{"compound": "NaTa3N5", "space_group": "#63", "method": "r²SCAN", "nearest neighbours (Ta–N) [Å]": 2.00, "nearest neighbours (Na–N) [Å]": 2.46}
{"compound": "A-type Lu2O3", "space_group": "#164", "measured": "Lu2O3 (Ia-3): band gap 5.5 eV (optical edge)", "method": "r2SCANh", "theoretical band gap [eV]": 5.47}
{"compound": "AcSF", "space_group": "#129", "system": "S vacancy (V_S)", "method": "r2SCAN with HSE06 band edges", "remark": "further charges may be stable", "zero phonon line (hole capture at charge +1) [eV]": 2.46, "relaxation energy (hole capture at charge +1) [eV]": 0.81, "mean phonon energy (hole capture at charge +1) [meV]": 21, "lower bound on the Huang Rhys factor (hole capture at charge +1)": 38.0, "classical barrier to nonradiative capture (hole capture at charge +1) [eV]": 0.84, "emission peak if radiative (hole capture at charge +1) [eV]": 1.65}
{"compound": "MnCu5Sn2", "space_group": "#123", "method": "r²SCAN", "electrons per atom (filled shells, Mn 3d)": 5.7, "band centre from the Fermi level (filled shells, Mn 3d) [eV]": -3.23, "electrons per atom (filled shells, Cu 3d)": 9.8, "band centre from the Fermi level (filled shells, Cu 3d) [eV]": -3.52, "electrons per atom (filled shells, Sn 5s)": 1.5, "band centre from the Fermi level (filled shells, Sn 5s) [eV]": -8.50}
{"compound": "TlRu(PO4)2", "space_group": "#148", "method": "r²SCAN", "energy above hull [meV/atom]": 26, "cohesive energy [eV/atom]": 4.96, "density [g/cm³]": 4.82, "formation energy with spin-orbit coupling [eV/atom]": -1.783}
{"compound": "InF3", "space_group": "R-3c", "system": "holes", "method": "r2SCAN with spin–orbit coupling", "remark": "The holes are so heavy that they may hop rather than move in bands, which the calculation assumes", "Seebeck coefficient at 900 K (doping 1e+18 per cm³) [μV/K]": 947, "Seebeck coefficient at 900 K (doping 1e+19 per cm³) [μV/K]": 749, "Seebeck coefficient at 900 K (doping 1e+20 per cm³) [μV/K]": 550, "Seebeck coefficient at 900 K (doping 1e+21 per cm³) [μV/K]": 353}
{"compound": "amorphous HfO2 with a crystalline TiWC2 metal gate, with 2 interfacial O atoms per nm²", "method": "r2SCAN with HSE06 band edges", "remark": "a learned potential made the glass; doubtful", "hole barrier [eV]": 3.122}
{"compound": "Ta2O5 (111) (C2/c)/Ni (110) (Fm-3m) junction", "method": "r2SCAN+rVV10", "remark": "an idealized interface; this method failed its lab check", "inverse interface capacitance with frozen ions [m²/F]": -2.0, "added equivalent oxide thickness with frozen ions [Å]": -0.7}
{"compound": "Ru(0001) on La-ended La2SiO5(010) (X1 oxyorthosilicate structure)", "method": "r2SCAN+rVV10", "spacing [Å]": 1.76}
{"compound": "YbSi2 (10-11) (P6/mmm)/Sb2S3 (100) (Pnma) junction", "method": "r2SCAN+rVV10", "shortest distance across [Å]": 2.86, "interface dipole [eV]": -0.0552}
{"compound": "MgNiPt2", "space_group": "#65", "method": "r²SCAN", "states at the Fermi level per eV per atom of its element (Ni 3d)": 1.16, "states at the Fermi level per eV per atom of its element (Pt 5d)": 0.36}
{"compound": "CdTi(PO4)2", "space_group": "#12", "method": "r²SCAN", "hole mass (along b) [m_e]": 1.3, "hole mass (at 17° from [101]) [m_e]": 2.9, "hole mass (at 8° from [10−1]) [m_e]": 6.8}
{"compound": "Cs2RbCo(CN)6", "space_group": "#14", "method": "r²SCAN", "formation energy [eV/atom]": -0.25}
{"compound": "BiPtTe", "space_group": "Pmn21", "method": "r2SCAN+rVV10", "resistivity times mean free path along worst axis [×10⁻¹⁶ Ω m²]": 18.0}
{"compound": "Pd3In2Bi2", "space_group": "#166", "method": "r2SCAN+rVV10", "resistivity times mean free path along worst axis [×10⁻¹⁶ Ω m²]": 16.0}
{"compound": "Rb2BeTe2", "space_group": "#72", "method": "r2SCAN+rVV10", "field gradient Vzz (Rb) [×10²¹ V/m²]": -2.35, "field gradient's asymmetry (Rb)": 0.80, "quadrupole coupling size (Rb) [MHz]": 7.57, "highest NQR line (Rb) [MHz]": 4.17, "field gradient Vzz (Be) [×10²¹ V/m²]": 0.039, "field gradient's asymmetry (Be)": 0.44}
{"compound": "Cs3NdPm2Te6", "space_group": "#12", "method": "r2SCAN+rVV10", "remark": "4f levels left out", "energy above hull [meV/atom]": 0.0, "density [g/cm³]": 5.43, "formation energy with spin-orbit coupling [eV/atom]": -1.672}
{"compound": "CaYCuSeS2", "space_group": "Cmcm", "system": "electrons", "method": "r2SCAN with spin–orbit coupling", "Seebeck coefficient at 900 K (doping 1e+18 per cm³) [μV/K]": -631, "Seebeck coefficient at 900 K (doping 1e+19 per cm³) [μV/K]": -434, "Seebeck coefficient at 900 K (doping 1e+20 per cm³) [μV/K]": -240, "Seebeck coefficient at 900 K (doping 1e+21 per cm³) [μV/K]": -82}
{"compound": "Na3Tm2BiSe6", "space_group": "C2/m", "method": "r2SCAN+rVV10", "electron effective mass [m_e]": 0.74}
{"compound": "TlFe3(SO4)2(OH)6", "space_group": "R-3m", "method": "r2SCAN+U and HSE06", "static dielectric constant": 10.0}
{"compound": "KTlBa2Br6", "space_group": "R3", "method": "AM05", "electron effective mass [m_e]": 1.24}
{"compound": "AlAs (100) (F-43m)/SiO2 (110) (I-42d)", "method": "r2SCAN+rVV10 with HSE06 band edges", "valence offset (film less substrate) [eV]": 3.73, "conduction offset (film less substrate) [eV]": -2.11}
{"compound": "4H-SiC", "space_group": "P63mc", "system": "vacancy of Si next to a vacancy of Si", "method": "HSE06", "remark": "v_Si–v_Si(-3) can rearrange into a lower defect; the host may rearrange around v_Si–v_Si(-3); v_Si–v_Si(-4) can rearrange into a lower defect; v_Si–v_Si(-4) may not be converged", "transition level above valence band (-3/-4) [eV]": 2.94, "transition level below conduction band (-3/-4) [eV]": 0.20}
{"compound": "Os(0001) on NbO(110) (niobium monoxide structure)", "method": "r2SCAN+rVV10", "work of separation [J/m²]": 3.94, "work of adhesion (at most twice the metal's surface energy) [J/m²]": 3.94, "contact angle [degrees]": 85, "spacing [Å]": 1.96}